First-principles data

When xenotime yttrium(III) phosphate (YPO4) (space group I41/amd) is calculated with PET-OMAD-S (machine-learned potential), the entropy (298.15 K) is 94.68 J/(mol K). Measurements on it find a standard entropy of 93.84 J/(mol K) (298.15 K, experimental value quoted from Gavrichev et al. 2010).

When ordered Sn0.25Si0.75 (space group R3m) is calculated with PET-OMAD-S (machine-learned potential), the entropy (298.15 K) is 26.27 J/(mol K).

We ran DFT-PBEsol on KZnP (space group P63/mmc) and found that its entropy (298.15 K) is 103.50 J/(mol K).

When matlockite-type SrFCl (space group P4/nmm) is calculated with DFT-PBEsol, the entropy (298.15 K) is 95.49 J/(mol K).

When AuInO2 (space group P63/mmc) is calculated with PET-OMAD-S (machine-learned potential), the entropy (298.15 K) is 107.92 J/(mol K).

We ran PET-OMAD-S (machine-learned potential) on HgZnS2 (space group P3m1) and found that its entropy (298.15 K) is 148.16 J/(mol K).

We ran DFT-PBEsol on CuRu2 (space group P-3m1) and found that its entropy (298.15 K) is 96.00 J/(mol K).

When AlB2-type hafnium diboride (HfB2) (at 10 GPa) is calculated with PET-OMAD-S (machine-learned potential), the entropy (298.15 K) is 43.14 J/(mol K). Measurements on HfB2 (P6/mmm) at ambient pressure find a standard entropy of 10.2 cal/(mol K) (298 K).

We ran PET-OMAD-S (machine-learned potential) on wurtzite boron nitride (BN) and found that its entropy (298.15 K) is 7.312 J/(mol K). Experimentally, BN (α, P63/mmc) has a standard entropy of 3.67 cal/(mol K) (298 K).

When AlRhRuTi (space group P4mm) is calculated with DFT-PBEsol, the entropy (298.15 K) is 102.20 J/(mol K).

When alpha-NiS (space group P63/mmc) is calculated with DFT-PBEsol, the entropy (298.15 K) is 62.24 J/(mol K). Experiment gives NiS (millerite, R3m) a standard entropy of 53 J/(mol K) (298.15 K).

When BiCsSe2 (space group R-3m) is calculated with PET-OMAD-S (machine-learned potential), the entropy (298.15 K) is 200.36 J/(mol K).

When 2H-aluminium nitride (AlN) (at 20 GPa) is calculated with DFT-PBEsol, the entropy (298.15 K) is 19.300 J/(mol K). In the lab, AlN (P63mc) at ambient pressure shows a standard entropy of 20.2 J/(mol K) (single crystal, 298 K).

When osmium (Os) (space group P63/mmc) (at 6 GPa) is calculated with DFT-PBEsol, the entropy (298.15 K) is 31.05 J/(mol K). When Os (hcp, P63/mmc) at ambient pressure is measured, the standard entropy is 32.6 J/(mol K) (298 K).

We ran DFT-PBEsol on delafossite copper(I) gallium oxide (CuGaO2) (at 10 GPa) and found that its entropy (298.15 K) is 78.64 J/(mol K). Experiment gives CuGaO2 (R-3m) at ambient pressure a standard entropy of 83.3 J/(mol K) (298 K).

When cadmium germanium nitride (CdGeN2) (space group R-3m) is calculated with PET-OMAD-S (machine-learned potential), the entropy (298.15 K) is 88.48 J/(mol K).

When bismuth oxysulphide (Bi2O2S) (space group P-3m1) is calculated with DFT-PBEsol, the entropy (298.15 K) is 163.60 J/(mol K).

When Al5Mo (space group P6322) is calculated with PET-OMAD-S (machine-learned potential), the entropy (298.15 K) is 138.00 J/(mol K).

We ran PET-OMAD-S (machine-learned potential) on 4H-ZnS (space group P63mc) and found that its entropy (298.15 K) is 58.82 J/(mol K). Experimentally, ZnS (sphalerite, F-43m) has a standard entropy of 57.74 J/(mol K) (298 K).

When titanium(II) oxide (TiO) (space group P63/mmc) is calculated with PET-OMAD-S (machine-learned potential), the entropy (298.15 K) is 32.48 J/(mol K). In the lab, TiO (α) shows a standard entropy of 34.8 J/(mol K) (298.15 K).

When N2NbTi (space group P-6m2) is calculated with PET-OMAD-S (machine-learned potential), the entropy (298.15 K) is 58.04 J/(mol K).

We ran PET-OMAD-S (machine-learned potential) on barium hydride iodide (BaHI) (space group P4/nmm) and found that its entropy (298.15 K) is 108.84 J/(mol K).

When AlBP2 (space group P-4m2) is calculated with PET-OMAD-S (machine-learned potential), the entropy (298.15 K) is 66.72 J/(mol K).

When Al3AsP2 (space group P3m1) is calculated with DFT-PBEsol, the entropy (298.15 K) is 140.76 J/(mol K).